Computed values

Formula; Symmetry; Case; measured; Method; Volume [Å³ per atom]
C15 LuRh2; Fd-3m; -; volume 16.99 Å³/atom (diffraction); vdW-DF-cx; 17
CaPtPb; Pnma; -; -; DFT (r2SCAN); 24
Pr2Cd3Sb4; Cmc21; -; -; r²SCAN+rVV10; 27
NiTeO2; R-3m; -; -; r²SCAN+U; 13
NaYW2O8; I-4; -; -; DFT (r2SCAN); 13
Y2ScTe; Amm2; -; -; r²SCAN+rVV10; 27
BiAlTeCl4; I-4; -; volume 30.81 Å³/atom (diffraction); r²SCAN+rVV10; 31
CaIrIn; Pnma; -; -; DFT (r2SCAN); 22
NaCuIrBr6; P-31c; -; -; r²SCAN+rVV10; 26
Sr2Sc2Sn2O; I4/mmm; -; -; DFT (r2SCAN); 25
In4AlP4Sb; Imm2; +1.5% axial strain in the [010] direction; -; PET-OMAD-S (machine-learned potential); 26
Sb2OTe2; R-3m; -; -; r²SCAN+D4; 26
NaFe2Cl6; C2; -; -; r²SCAN+U+rVV10; 26
K3ZnNi2F9; P4/mmm; -; -; r²SCAN+U; 13
Ta2Ru3Ge2; R3m; -; -; DFT (r2SCAN); 16
ordered Mg0.75Zn0.25O; P-6m2; ε_biax = +1.5% in the (0001) plane; -; PET-OMat-S (machine-learned potential); 12